3C-SiC, uniaxial [110] strain of -1% by DFT (PBEsol) => hole mass (harmonic mean over directions) 0.496 m_e, shear modulus (Hill average) 188.4 GPa, Young's modulus (Hill average) 443.2 GPa, energy relative to the unstrained cell 1.575 meV/atom, uniaxial stress, positive in tension -4.698 GPa; vs observed: unstrained SiC (3C, F-43m): hole mass 0.45 m_e; unstrained SiC (zinc blende (3C, beta), F-43m): shear modulus 192 GPa (quoted earlier experiment); unstrained SiC (β, cubic, F-43m): Young's modulus 430 GPa
3C-GaP, (001) plane strained biaxially by +1% by DFT (PBE) => hole mass (harmonic mean over directions) 0.206 m_e; vs observed: unstrained GaP (F-43m): hole mass 0.6 m_e (single value)
LaSnAlTiO6 (F-43m), -3.6% uniaxial strain along [001] by TPSS => hole mass (harmonic mean over directions) 0.528 m_e, energy relative to the unstrained cell 12.92 meV/atom, uniaxial stress, positive in tension -10.09 GPa
antifluorite Li2Te by LDA+SOC => hole mass (harmonic mean over directions) 0.395 m_e
AlBN2 (P-4m2), (110) plane strained biaxially by +2% by DFT (PBE) => hole mass (harmonic mean over directions) 0.691 m_e
BN (F-43m) by DFT (PBEsol) => hole mass (harmonic mean over directions) 0.518 m_e
2H-SiGe, (0001) plane strained biaxially by -0.8% by DFT (PBEsol) => hole mass (harmonic mean over directions) 0.177 m_e, shear modulus (Hill average) 57.81 GPa, Young's modulus (Hill average) 141.8 GPa, elastic constant C11 175.0 GPa, elastic constant C12 50.51 GPa
HgCdZnTe3 (P3m1) by GLLB-SC => hole mass (harmonic mean over directions) 0.077 m_e